DFT results

SrCaP2 (P-62m), As on P's site, site 2e at 0 0 0.19, in the growth that favours it most by r²SCAN+rVV10 with HSE06 band edges => formation energy with Fermi level in mid gap 0.14 eV
LaNi2B2 (C2/c) by r2SCAN meta-GGA => interband ε2 (3 eV) 11, interband ε2 (5 eV) 8.1
I4122 CdAs2(110) on P42/mnm MgF2(101) by r²SCAN+rVV10 with HSE06 band edges => valence offset (film less substrate) 6.75 eV, conduction offset (film less substrate) -1.97 eV
monoclinic Y$_{4}$CoIrPd (#10) by r2SCAN meta-GGA => density of states within about 0.4 eV of the Fermi level 0.526 states/eV per atom, energy of mixing from Y4Ir2Pd and Y4Co2Pd in the R-3m structure 2.900 meV/atom
monoclinic ordered AgAlTe$_{1.5}$S$_{0.5}$ (#5), electron carriers by r²SCAN+SOC => highest power factor over relaxation time (with a coefficient of at least 100 microvolt per K, 300 K) 1.7 ×10¹⁰ W/(m K² s), highest power factor over relaxation time (with a coefficient of at least 100 microvolt per K, 600 K) 4.6 ×10¹⁰ W/(m K² s), highest power factor over relaxation time (with a coefficient of at least 100 microvolt per K, 900 K) 13 ×10¹⁰ W/(m K² s)
monoclinic Sr$_{3}$Au$_{2}$Sn$_{2}$ (#12) by r2SCAN meta-GGA => bulk modulus 42 GPa
Ga7P3As4 (Imm2), Sn substituting for Ga (site 4 of 7), 1 in 14 by r²SCAN+rVV10 => computed widest gap near the Fermi level 1.007 eV, computed gap between filled and empty levels 0.000 eV
monoclinic RbTl$_{2}$InBr$_{4}$ (#10) by r²SCAN+rVV10 => computed least direct gap 2.09 eV, computed band gap with spin-orbit coupling 1.93 eV
orthorhombic Sc$_{3}$HfP$_{4}$ (#65) by r2SCAN meta-GGA => interband ε2 (0.5 eV) 3.4, interband ε2 (0.75 eV) 4.4, interband ε2 (1 eV) 6.8, interband ε2 (1.25 eV) 8.4, interband ε2 (1.5 eV) 8.1, interband ε2 (2 eV) 9.3
rhombohedral Mg$_{2}$ScNbO$_{6}$ (#146), 300 K by r2SCAN meta-GGA => cubic forces at classical thermal displacements percent of harmonic 15, four phonon percent of heat carrying phonons scattering 3, tunnelling percent of conductivity 5
HgZn3Se4 (Pmn21) by HSE06 hybrid DFT => computed band gap 1.7 eV
tetragonal BaAl$_{2}$Se$_{4}$ (#97) by HSE06 hybrid DFT => computed band gap 4.1 eV
rhombohedral CrBr$_{3}$ by MS2 => volume 29 Å³ per atom [experiment: volume 25.74 Å³/atom (diffraction)]
Sc2ZrZn (P4/mmm), (110) surface, 6.8 Å film by HSE06 hybrid DFT => density of states within about 0.2 eV of the Fermi level 1.154 states/eV per atom
trigonal CuSn$_{4}$ (#152) by r2SCAN meta-GGA => computed band gap 0.0 eV
cubic ZnCr$_{2}$Te$_{4}$(110) slab (#227), outermost layer a half layer of Te, subsurface Cr by r²SCAN+rVV10 => work function 4.7 eV
trigonal HfNb$_{3}$Zn$_{8}$ (#156) by r2SCAN meta-GGA => states at the Fermi level 0.49 per eV per atom
half-Heusler HfPdSn (#216) by r2SCAN meta-GGA => largest shear thickness coupling k2 0.1 %, largest clamped film e31f 0.13 C/m², largest harvesting figure 0.1 GPa
Sr2PtAgSn2 (Pmc21), 119Sn Mössbauer spectrum by r2SCAN meta-GGA => mean isomer shift against CaSnO3 or SnO2 1.93 mm/s
Cu2BeSnSe4 (I-4), Er on Cu's site, site 2a at 0 0 0, in the growth that favours it most by r²SCAN with HSE06 band edges (remark: further charges may be stable) => formation energy with Fermi level at valence band top (charge +2) 1.24 eV, formation energy with Fermi level at valence band top (charge +1) 2.35 eV, formation energy with Fermi level at valence band top (charge 0) 2.95 eV
monoclinic La(SO$_{4}$)Br (#12) by r2SCAN meta-GGA => mean electron mass 25.00 electron masses
orthorhombic WRh$_{5}$ (#38) by r2SCAN meta-GGA => nearest neighbours (Rh–Rh) 2.67 Å, nearest neighbours (W–Rh) 2.67 Å
trigonal BaMn$_{2}$F$_{6}$ (#162), at the lattice parameters of PbMn$_{2}$F$_{6}$ by HSE06 hybrid DFT => largest spin moment on one atom 4.640 μB
orthorhombic Mo$_{2}$O$_{3}$ (#60), double counting: following, bands: r2scan, kelvin: 600 by r²SCAN+DMFT at 600 K with no U on the anions, paramagnetic => paramagnet's gap by DMFT 0.0 eV, paramagnet's largest lasting local moment along one axis by DMFT 2.05 μB, largest instantaneous local moment along one axis by DMFT 2.47 μB
DyZn12 (I4/mmm), (100) surface, ending in Zn over Zn and 4 Zn and, on the other side, ending in DyZn4 over Zn by r2SCAN meta-GGA => mean surface energy 1.17 J/m², mean tensile surface stress averaged over directions 2.0 N/m
orthorhombic TaNb$_{8}$O (#69) by r2SCAN meta-GGA => density 9.26 g/cm³, cohesive energy 6.62 eV/atom, states at Fermi level 0.744 per eV per atom
TaFeNi2 (P4/mmm) by r2SCAN meta-GGA => net moment 0.2 μB per atom
orthorhombic V$_{2}$IrB$_{2}$(110) slab (#58) by r2SCAN meta-GGA => work function 4.4 eV
tetragonal TiAuGa$_{2}$(212) slab (#123) by r2SCAN meta-GGA => work function 4.4 eV
monoclinic Nb$_{2}$Cr$_{4}$Ge$_{3}$C$_{3}$ (#15) by r2SCAN meta-GGA => resistivity times mean free path along worst axis 33.4 ×10⁻¹⁶ Ω m²
tetragonal Ag$_{2}$Cu$_{2}$O$_{3}$ (#141) by r2SCAN meta-GGA => elastic constant (C11) 179 GPa, elastic constant (C12) 59.3 GPa, elastic constant (C13) 113 GPa, elastic constant (C33) 265 GPa, elastic constant (C44) 8.5 GPa, elastic constant (C66) 4.6 GPa
KPF6 (R-3), holes by HSE06+SOC (remark: The holes are so heavy that they may hop rather than move in bands, which the calculation assumes) => highest power factor over relaxation time (300 K) 8.0 ×10¹⁰ W/(m K² s), highest power factor over relaxation time (600 K) 10 ×10¹⁰ W/(m K² s), highest power factor over relaxation time (900 K) 9.5 ×10¹⁰ W/(m K² s)